- fcc Al, uniaxial [111] strain of -2.4%: MEAM (force field) volume 16.4 Å³/atom; vs experiment: unstrained Al (Fm-3m): volume = 16.41 Å³/atom (diffraction)